[PET-OMat-S (machine-learned potential)] WMoIrAg (space group Pmm2, orthorhombic): V/N = 16 Å^3/atom
[PBEsol] fluorite-type PtGa2 (space group Fm-3m), +2% biaxial strain in the (110) plane: V/N = 17 Å^3/atom [experimental value: unstrained PtGa2 (Fm-3m): volume = 17.21 Å³/atom (diffraction)]
[LDA] In4P3As (space group I-42m, tetragonal): V/N = 25 Å^3/atom
[PBE] IrCu (space group P-6m2, hexagonal): V/N = 14 Å^3/atom
[r2SCAN] MgFe(CN)4 (space group Cmmm), no spin: V/N = 13 Å^3/atom
[r2SCAN] Mn2SiN3 (space group Cc, monoclinic): V/N = 11 Å^3/atom
[r2SCAN] FeNpO4 (space group P2/c, monoclinic): V/N = 12 Å^3/atom
[r2SCANh] Pb2MgTeO6 (space group R3, rhombohedral): V/N = 13 Å^3/atom [experimental value: Pb2MgTeO6 (Fm-3m): volume = 12.79 Å³/atom (diffraction)]
[PBE] rock-salt tantalum carbide: V/N = 11 Å^3/atom [experimental value: volume = 11.04 Å³/atom (diffraction)]
[PBE] AlB2-type titanium diboride (space group P6/mmm, hexagonal): V/N = 9 Å^3/atom [experimental value: volume = 8.55 Å³/atom (diffraction)]
[r2SCAN+rVV10] SrBeSiO4 (space group I-4, tetragonal): V/N = 12 Å^3/atom
[r2SCAN] SmCoC2 (space group Amm2, orthorhombic): V/N = 13 Å^3/atom